Simulation summary

According to r²SCAN with HSE06 band edges, a Te_{Zn} center in MoO₇TeZn₂ [P2₁, #4] (site 2a at 0.02 0 0.26) (remark: further charges may be stable) has a zero-phonon line for hole capture in charge state 0 of 2.57 eV, a lattice relaxation energy for hole capture by the 0 charge state of 0.98 eV, a mean phonon energy ħω for hole capture at q = 0 of 46 meV, a ΔE_b (classical, nonradiative hole capture, q = 0) of 0.65 eV, a PL peak position for radiative hole capture by the 0 charge state of 1.59 eV and a luminescence band width at 300 K for capture of a hole by the defect with charge 0 of 0.59 eV.
At the HSE level, AgGaGeSe₄ [I4̄, #82] shows a calculated direct band gap of 2.29 eV and a bandgap calculated with spin–orbit coupling (SOC) of 2.24 eV. Measurements on Ag0.5Ga0.5Ge0.5Se2 (alloy, I-42d) find a band gap of 1.86 eV.
According to r²SCAN+rVV10, amorphous Zn48Ge30Ga12W10 oxide (remark: a learned potential made the glass; this method failed its lab check; its conductivities tend to be low) has an AF thermal conductivity at 100 K of 0.402 W m-1 K-1, an AF thermal conductivity at 150 K of 0.511 W m-1 K-1, an AF thermal conductivity at 200 K of 0.580 W m-1 K-1, an AF thermal conductivity at 250 K of 0.625 W m-1 K-1, an AF thermal conductivity at 400 K of 0.699 W m-1 K-1 and an AF thermal conductivity at 500 K of 0.723 W m-1 K-1.
According to r²SCAN+U, CaFeO₁₂P₃Sn [R3c, #161] has a ΔE_hull of 0.0 meV atom⁻¹, a density ρ of 3.50 g/cc and a DFT+SOC formation energy of -2.503 eV per atom.
According to r²SCAN+rVV10, 1T'-MoTe₂(001)/SrTiO₃(110) (remark: this method failed a lab check: work of separation) has an ideal work of separation (W_sep) of 0.32 J/m2.
At the r²SCAN level, diyttrium carbide [P3̄m1, #164] shows a site-averaged Y spin moment (incl. induced contributions) of 0.19 μ_B.
At the r²SCAN level, K₃O₆Sr₂Ta [C2/m, #12] shows an average electron effective mass of 0.59 mₑ.
According to HSE06@PBE, a neutral Zrᵢ center in ordered Hf₀.₇₅Zr₀.₂₅O₂ [Pmm2, #25] (24-atom cell) has a calculated largest energy gap near the Fermi level of 3.517 eV and a calculated occupied-unoccupied gap of 1.641 eV.
According to rev-vdW-DF2+SOC, manganese disulfide [P3̄m1, #164] has an electronic density of states near the Fermi level (within about 0.2 eV) of 0.504 states/eV per atom, a largest on-site spin moment of 2.732 μ_B and a largest magnitude of the atomic orbital moment μ_L of 0.001 μ_B. In experiments on MnS2 (pyrite, Pa-3), the ordered moment is 5 μB (for Mn).
At the r²SCAN level, C₄Ti₂V₃ [C2/m, #12] (remark: without LO-TO splitting) shows a highest-frequency Γ mode without LO–TO splitting of 747 1/cm.
At the GGA-PBEsol level, CuSn₃Sr [I4mm, #107] (remark: without LO-TO splitting) shows a highest-frequency Γ mode without LO–TO splitting of 195 1/cm.
According to r²SCAN, In₃Sc₁₂Y [P4/mmm, #123] has an average Bader volume per Y atom of 25.1 Å^3, an average Bader volume per Sc atom of 19.4 Å^3 and an average Bader volume per In atom of 41.1 Å^3.